Q: What does r2SCAN+rVV10 give for LiHg2Br5 [#1]?
A: The distance to the next valence band is 0.11 eV.

Task: estimate the DFT (r2SCAN) result for YPd4Cu2Si [R-3m] (+1.5% biaxial strain in the (0001) plane, other dimensions held) (remark: doubtful).
Answer: energy relative to the unstrained cell 6.903 meV/atom

Task: estimate the r2SCAN+SOC result for La2AgP2O [#12] (remark: The undoped crystal's own electrons and holes change the coefficient by 10 μV/K or more up to 10¹⁹ per cm³ at 600 K and up to 10²⁰ at 900 K, and the second set's often at heavier doping and lower temperature too. Those values hang on the gap, and on giving electrons and holes the same relaxation time. r2SCAN usually makes a gap too narrow. HSE06 gives these bands a gap of 0.57 eV).
Answer: undoped Seebeck coefficient (300 K) -72 μV/K, undoped Seebeck coefficient (600 K) 0 μV/K and undoped Seebeck coefficient (900 K) 22 μV/K

Task: estimate the DFT (r2SCAN) result for orthorhombic stannous fluoride.
Answer: percent change of axes for 1 percent of volume (a) 0.93, percent change of axes for 1 percent of volume (b) -0.39 and percent change of axes for 1 percent of volume (c) 0.46

Q: What does rev-vdW-DF2 give for CsCuC2 [P4/mmm] (remark: without LO-TO splitting)?
A: The highest zone-center phonon is 1936 cm⁻¹.
Experiment gives CsCuC2 (P42/mmc) a highest zone-centre phonon of 1945 cm⁻¹ (powder, Raman).

Q: What does r2SCAN+rVV10 give for Ba3Ga2As4 [#12]?
A: The colour CIELAB (L*) is 68, the colour CIELAB (a*) is -1, the colour CIELAB (b*) is -2 and the colour CIELAB (C*) is 2.

Q: What does r2SCAN+SOC give for BaSrHfS4 [#107]?
A: The valence spin splitting is 0.00 meV and the conduction spin splitting is 0.00 meV.

Q: What does DFT (r2SCAN) give for HfPdAl [#190]?
A: The unscreened plasma energy of free electrons is 2.05 eV, the least unscreened plasma energy over polarisations is 1.22 eV, the lowest plasmon is 16.25 eV, the sunlight absorbed by an opaque piece is 44 %, the daylight through a 10 nm film is 18 % and the width of hyperbolic range is 0.00 eV.

Q: What does DFT (r2SCAN) give for the (1 0 5) surface plane of Sr2ZnF2 [#139]?
A: The work function is 2.92 eV.

Task: estimate the r2SCAN+U result for Rb2FeIF6 [#139].
Answer: nearest neighbours (Fe–F) 1.89 Å, nearest neighbours (I–F) 2.11 Å and nearest neighbours (Rb–F) 3.31 Å

Task: estimate the r2SCAN+rVV10 result for PbTe3 [#229].
Answer: volume 33.2 Å³ per atom

Q: What does DFT (r2SCAN) give for ordered AlP0.5Sb0.5 [#160] (-1.2% biaxial strain parallel to (0001))?
A: The lattice constant a is 4.064 Å, the lattice constant c is 20.39 Å, the density is 3.530 g/cm³, the mean distance to the nearest neighbour is 2.442 Å, the shortest distance from Sb to its first shell of neighbours is 2.578 Å and the longest distance from Sb to its first shell of neighbours is 2.660 Å.

Q: What does r2SCAN+rVV10 give for K3Sc2NpTe6 [#12]?
A: The volume is 33.6 Å³ per atom.

Q: What does r2SCAN+rVV10 give for C15H21BrO2 [P21]?
A: The electrons per atom (filled shells, C 2p) is 2.9, the band centre from the valence band top (filled shells, C 2p) is -4.31 eV, the electrons per atom (filled shells, H 1s) is 0.7, the band centre from the valence band top (filled shells, H 1s) is -4.77 eV, the electrons per atom (filled shells, O 2p) is 4.7 and the band centre from the valence band top (filled shells, O 2p) is -3.58 eV.

Task: estimate the QSGW with the vertex result for Ru4PoTe7 [R3].
Answer: band gap by QSGW with the vertex 0.70 eV and least direct gap by QSGW with the vertex 0.84 eV

Task: estimate the r2SCAN+rVV10 result for potassium zinc cyanide (K2Zn(CN)4) [#227].
Answer: formation energy -0.20 eV per atom
In the lab, it shows a formation enthalpy of -100 kJ/mol (298 K).

Task: estimate the DFT (r2SCAN) result for SrRhAg [#74].
Answer: resistivity times mean free path along worst axis 21.6 ×10⁻¹⁶ Ω m²

Task: estimate the DFT-PBEsol result for the (11-20) surface plane of ZnNbF6 [#148] (10.5 Å thin film).
Answer: surface ionization energy 4.19 eV

Q: What does r2SCAN+rVV10 give for melt-quenched amorphous (Al2O3)0.274(TiO2)0.459(HfO2)0.268 (remark: a learned potential made the glass)?
A: The harmonic heat capacity (500 K) is 0.630 J/(g K) and the harmonic heat capacity (600 K) is 0.658 J/(g K).

Q: What does DFT (r2SCAN) give for CoNi5Ti [#107]?
A: The formation energy is -0.05 eV per atom.

Task: estimate the r2SCAN+rVV10 result for C16H24Mn3N22O10 [#2].
Answer: magnetic moment 0.00 μB per atom

Q: What does r2SCAN with HSE06 band edges give for S on O's site in SrNb2O4 [Pbcm] (site 4d at 0.49 0.65 0.25, in the growth that favours it most)?
A: The formation energy with Fermi level at valence band top (charge -1) is 2.80 eV and the formation energy with Fermi level at valence band top (charge -2) is 4.97 eV.

Task: estimate the DFT (r2SCAN) result for NaRh2GeAs [#107].
Answer: unscreened plasma energy of free electrons 4.11 eV, least unscreened plasma energy over polarisations 3.63 eV, lowest plasmon 15.72 eV, sunlight absorbed by an opaque piece 49 %, daylight through a 10 nm film 25 % and width of hyperbolic range 0.00 eV

Task: estimate the rVV10 result for Ti2ZrS4Se2 [#156] (-0.5% biaxial strain parallel to (0001)) (remark: without LO-TO splitting).
Answer: highest zone-center phonon 342 cm⁻¹

Q: What does hybrid DFT (HSE06) give for a 2D sheet of SnAt2 (2L, parallel, top-layer At over bottom-layer Sn)?
A: The calculated band gap is 1.95 eV.

Q: What does r2SCAN+rVV10 give for the Nb5N6(10-10)/MgSiN2(010) interface?
A: The shortest distance across is 2.08 Å and the interface dipole is 0.05 eV.

Q: What does r2SCANh give for Ca15MgGe16N32 [#82]?
A: The formation energy is -0.78 eV per atom.

Q: What does DFT (r2SCAN) give for CaHf(AsO4)2 [#119] (600 K)?
A: The frequency below which heat is carried (50%) is 73 cm-1 and the frequency below which heat is carried (90%) is 223 cm-1.

Q: What does the Boltzmann equation for a metal (on r2SCAN's electron-phonon coupling, with PBEsol's spin-orbit correction) give for Ta4GeC2 [Cmcm]?
A: The mean free path of electrons at 300 K in r2SCAN, with any correction for spin-orbit coupling is 3.3 nm, the phonon-limited resistivity at 300 K in r2SCAN, with any correction for spin-orbit coupling is 69.39 μΩ cm, the resistivity at 300 K of a square wire 8 nm wide in r2SCAN, with any correction for spin-orbit coupling is 67.9 μΩ cm, the Drude lifetime of the electrons at 300 K in r2SCAN, with any correction for spin-orbit coupling is 7.8 fs, the ratio of the highest to the lowest resistivity by direction is 1.65 and the phonon-limited resistivity at 300 K along the best direction is 51.90 μΩ cm.

Q: What does DFT (r2SCAN) give for MgGaAl14 [#38]?
A: The interband ε2 (0.5 eV) is 221, the interband ε2 (0.75 eV) is 115, the interband ε2 (1 eV) is 117, the interband ε2 (1.25 eV) is 64, the interband ε2 (1.5 eV) is 37 and the interband ε2 (2 eV) is 15.

Q: What does DFT (r2SCAN) give for sodium triniobate (NaNb3O8) [#72]?
A: The hole mass (along c) is 0.69 m_e, the hole mass (along b) is 4.3 m_e and the hole mass (along a) is 14 m_e.

Task: estimate the r2SCAN+rVV10 with HSE06 band edges result for a film of SrSb2O6(10-12) on Ga2AsP(001) [zincblende (100)].
Answer: valence offset (film less substrate) -3.87 eV and conduction offset (film less substrate) -0.78 eV